CuFe₄Hf (#216) by DFT-HSE06 -> volume 14.2 Å³/atom
LuHfGe4 (Pm) by SevenNet-0 (machine-learned potential) -> volume 19.2 Å³/atom
ReV (#221) by DFT-PBEsol -> volume 13.6 Å³/atom
1T-titanium diselenide, -2.4% axial strain in the [11̄00] direction by DFT (LDA) -> volume 19.6 Å³/atom [measured: unstrained TiSe2 (P-3m1): volume = 21.60 Å³/atom (diffraction)]
tantalum diarsenide (#12) by DFT (LDA) -> volume 17.5 Å³/atom
SnGaCoLa₂ (#123) by DFT-r2SCAN -> volume 25.5 Å³/atom
Rh₅Ta₄As₅ (#82) by DFT-r2SCAN -> volume 18.5 Å³/atom
H-phase AlTi₂N by DFT-r2SCAN -> volume 13.1 Å³/atom